HfV2O7 (hafnium vanadate) (space group Pa-3, cubic)
functional: r2SCAN
remark: without LO-TO splitting
maximum zone-center phonon frequency (no LO-TO splitting): 1055 1/cm

CaMg2H6 (space group P4/mmm), +0.8% biaxial strain in the (110) plane
functional: PBEsol
remark: without LO-TO splitting
maximum zone-center phonon frequency (no LO-TO splitting): 1683 1/cm

Rb2KFeF6 (space group Fm-3m)
functional: r2SCAN+U
remark: has imaginary modes; without LO-TO splitting
maximum zone-center phonon frequency (no LO-TO splitting): 539 1/cm

CuHg2InSe4 (space group Cm)
functional: PET-OMAD-S (machine-learned potential)
remark: without LO-TO splitting
maximum zone-center phonon frequency (no LO-TO splitting): 199 1/cm

ordered TiPdGe0.5Si0.5 (space group R3m, rhombohedral)
functional: SevenNet-l3i5 (machine-learned potential)
remark: without LO-TO splitting
maximum zone-center phonon frequency (no LO-TO splitting): 291 1/cm

BaTiF6 (space group R-3m)
functional: r2SCAN
remark: has imaginary modes; without LO-TO splitting
maximum zone-center phonon frequency (no LO-TO splitting): 617 1/cm

PdPtS8Sn2 (space group P-1, triclinic), +2.4% biaxial strain in the (100) plane
functional: r2SCAN+D3(BJ)
remark: without LO-TO splitting
maximum zone-center phonon frequency (no LO-TO splitting): 336 1/cm

B3Cr2Y2 (space group C2/m, monoclinic)
functional: PBEsol
remark: without LO-TO splitting
maximum zone-center phonon frequency (no LO-TO splitting): 771 1/cm

langasite-type Ge2La3O14SbZn3
functional: r2SCAN
remark: has imaginary modes; without LO-TO splitting
maximum zone-center phonon frequency (no LO-TO splitting): 782 1/cm

La2OS2 (space group Cmc21)
functional: r2SCAN
remark: without LO-TO splitting
maximum zone-center phonon frequency (no LO-TO splitting): 391 1/cm

Mg4NSb2 (space group I4/mmm, tetragonal)
functional: PBEsol
remark: without LO-TO splitting
maximum zone-center phonon frequency (no LO-TO splitting): 487 1/cm

AuH2Li (space group R-3m, rhombohedral), -3% uniaxial strain along [11-20]
functional: LDA
remark: without LO-TO splitting
maximum zone-center phonon frequency (no LO-TO splitting): 2007 1/cm

CrO6TiW (space group P42nm, tetragonal)
functional: r2SCAN+U
remark: without LO-TO splitting
maximum zone-center phonon frequency (no LO-TO splitting): 822 1/cm

InTi (space group P4/mmm, tetragonal)
functional: MACE-MPA-0 (machine-learned potential)
remark: without LO-TO splitting
maximum zone-center phonon frequency (no LO-TO splitting): 207 1/cm

FeV5 (space group Cmmm, orthorhombic)
functional: PET-OMat-S (machine-learned potential)
remark: without LO-TO splitting
maximum zone-center phonon frequency (no LO-TO splitting): 305 1/cm

Ba2Mg2OP2 (space group I4/mmm, tetragonal)
functional: GAM
remark: without LO-TO splitting
maximum zone-center phonon frequency (no LO-TO splitting): 388 1/cm

Ag2CuRu (space group P4mm, tetragonal)
functional: PBEsol
remark: without LO-TO splitting
maximum zone-center phonon frequency (no LO-TO splitting): 231 1/cm

Rh2S3 (dirhodium trisulfide) (space group Pbcn, orthorhombic)
functional: r2SCAN
remark: without LO-TO splitting
maximum zone-center phonon frequency (no LO-TO splitting): 434 1/cm

MgSrZn2 (space group R-3m, rhombohedral), on the lattice of SrMgCu2
functional: r2SCAN
remark: without LO-TO splitting
maximum zone-center phonon frequency (no LO-TO splitting): 319 1/cm

In2Al3P5 (space group I-4m2)
functional: PBEsol
remark: without LO-TO splitting
maximum zone-center phonon frequency (no LO-TO splitting): 446 1/cm

monoclinic magnesium wolframate, -1% biaxial strain in the (001) plane
functional: r2SCAN
remark: without LO-TO splitting
maximum zone-center phonon frequency (no LO-TO splitting): 930 1/cm
experiment: unstrained MgWO4 (wolframite, P2/c): highest zone-centre phonon = 916.8 cm⁻¹ (single crystal, Raman scattering)

CrO (chromous oxide) (space group P42/mmc, tetragonal)
functional: r2SCAN
remark: not the ground state; without LO-TO splitting
maximum zone-center phonon frequency (no LO-TO splitting): 668 1/cm

IrO6ScTi (space group P-31c, trigonal)
functional: PBEsol+U
remark: without LO-TO splitting
maximum zone-center phonon frequency (no LO-TO splitting): 727 1/cm

CoGeNb (space group P4/nmm, tetragonal)
functional: r2SCAN
remark: without LO-TO splitting
maximum zone-center phonon frequency (no LO-TO splitting): 319 1/cm